Simulation summary

CrSr3N3(0001) surface (#176), CrSr3N3-terminated, with CrSr3N3 beneath by r²SCAN -> outward displacement of the outermost Sr atoms relative to the slab centre -0.01 Å, outward displacement of the outermost Cr atoms relative to the slab centre -0.09 Å, outward displacement of the outermost N atoms relative to the slab centre -0.07 Å
cubic NdSb (100) on tetragonal InGaSb2 (001) [zincblende (100)] by r²SCAN+rVV10 -> closest atomic contact across the interface 3.14 Å, interface dipole potential step ΔV -0.381 eV
Ga3Co (#136) by r²SCAN -> electric field gradient Vzz at Co 1.91 ×10²¹ V/m², quadrupole asymmetry parameter for cobalt 0.16, magnitude of e²qQ/h at the Co site 19.4 MHz, max. NQR freq. (Co) 4.15 MHz
zinc(II) oxalate (#14), fluorine atom occupying an oxygen lattice site (FO), 4e site at (0.2, 0.2, 0.82), most favorable growth conditions for the defect by r²SCAN with HSE06 band edges (remark: further charges may be stable) -> defect formation energy at mid-gap 1.77 eV
GeSi2S6 (C2/c), electrons by HSE06+SOC -> peak τ-scaled power factor σS²/τ at 300 K 11 ×10¹⁰ W/(m K² s), peak τ-scaled power factor σS²/τ at 600 K 23 ×10¹⁰ W/(m K² s), peak τ-scaled power factor σS²/τ at 900 K 31 ×10¹⁰ W/(m K² s)
WK3O4F (#215) by GGA-PBEsol -> conduction-band effective mass 0.62 m_e
Zn5Y2Ge (#63) by r²SCAN -> DOS at the Fermi level 0.34 per eV per atom
Sn3Te (#123), iodine atom occupying a tellurium lattice site (ITe), site fraction 1/8 by r²SCAN -> substitution energy 0.35 eV
Sr3GaSb3 (Cmce) by r²SCAN+rVV10 -> electric field gradient Vzz at Ga -2.02 ×10²¹ V/m², quadrupole asymmetry parameter for gallium 0.65, magnitude of e²qQ/h at the Ga site 8.34 MHz, max. NQR freq. (Ga) 4.46 MHz
ordered Ga2Se2.5S0.5 (#8) by r²SCAN+D4 -> enthalpy of mixing ΔH_mix from the Cm end members Ga2S3 and Ga2Se3 4.831 meV/atom
Zn4AgPd (#65) by r²SCAN -> DOS at the Fermi level 0.23 per eV per atom
Au6HfY (#25) by r²SCAN -> color coordinate L* 78, a* (CIELAB colour) -2, color parameter b* 8, C* (CIELAB color) 9
BaCd2N2 (P-3m1) by LDA (remark: without LO-TO splitting) -> highest Γ-point phonon frequency 368 cm-1
CuIr2Gd2 (#71) by r²SCAN -> ρλ along the worst axis 17.7 ×10⁻¹⁶ Ω m², current spin polarization -1 %
lanthanum nickel borocarbide (#139) by r²SCAN -> La-projected ⟨ωph⟩ 126 cm-1, Ni-projected ⟨ωph⟩ 186 cm-1, B-projected ⟨ωph⟩ 533 cm-1, C-projected ⟨ωph⟩ 596 cm-1
W0.75Mo0.25S2/ZrSSe vdW heterojunction by r²SCAN+rVV10 -> interlayer binding energy per unit area 15.86 meV/Å², interlayer distance d 3.374 Å, potential step due to the interface dipole -0.058 eV
TlNaFr2Cl6 (#225) by HSE -> theoretical Eg 3.16 eV
Ag3GeSe2S2 (#5) by r²SCAN (remark: without LO-TO splitting) -> highest Γ-point phonon frequency 355 cm-1
Y2AuGa3 (P3m1) by r²SCAN -> intensity reflection coefficient at 450 nm 54 %, intensity reflection coefficient at 550 nm 61 %, intensity reflection coefficient at 633 nm 58 %, intensity reflection coefficient at 650 nm 57 %
Au2YSi (#63) by r²SCAN -> ε2 at 0.5 eV excluding the intraband (Drude) term 35, ε2 at 0.75 eV excluding the intraband (Drude) term 20, ε2 at 1 eV excluding the intraband (Drude) term 17, ε2 at 1.25 eV excluding the intraband (Drude) term 17, ε2 at 1.5 eV excluding the intraband (Drude) term 17, ε2 at 2 eV excluding the intraband (Drude) term 19
a-ZrO1.71N0.19/4H-SiC stack by dielectric-dependent PBE0 (remark: a learned potential made the glass) -> theoretical gate dielectric bandgap 4.74 eV
InNiRbCl6 (#149) by HSE -> theoretical Eg 4.65 eV
OsRuSi4 (#64) by DD-r²SCANH with spin-orbit coupling -> DD-r²SCANH Eg(min. direct) − Eg(fundamental) 0.01 eV
MgSi2B12(001) surface (#62), MgB6-terminated, with Si beneath by r²SCAN -> position of filled surface states above the valence band edge 0.90 eV, unoccupied surface-state position below the conduction band edge 0.91 eV, mean in-plane tensile surface stress -1.6 N/m
β-dimagnesium diphosphate (#12) by a hybrid's calculation of manganese's light (HSE06 ΔSCF on r²SCAN+U's structure, scaled to measurement) -> photon energy of Mn(II) emission 1.923 eV
GaZnTi (#194) by GGA-PBEsol -> DOS within ~0.2 eV of EF 0.406 states/eV per atom
Cu3Sb (Fm-3m) by r²SCAN+rVV10 -> net magnetization 0.00 μB per atom
Pt8RhY3 (#160) by r²SCAN -> DOS at the Fermi level 0.76 per eV per atom
Ga4Zr3Y2 (#14) by r²SCAN -> magnon bandwidth W 337 meV
Ba3SSe2 (#164) by LDA -> theoretical Eg 1.69 eV
β-indium(II) selenide, chlorine atom occupying a selenium lattice site (ClSe) by HSE -> (0/+) level relative to the valence band maximum 1.18 eV, (0/+) level's depth below the conduction band minimum 0.02 eV
strontium selenate (#14) by r²SCAN -> unit cell dimension a 6.874 Å, b 7.360 Å, unit-cell edge length c 8.667 Å, unit-cell angle β 127.00 degrees; vs experiment: b = 7.34 Å (single crystal, single-crystal X-ray diffraction, on the paper's own axes)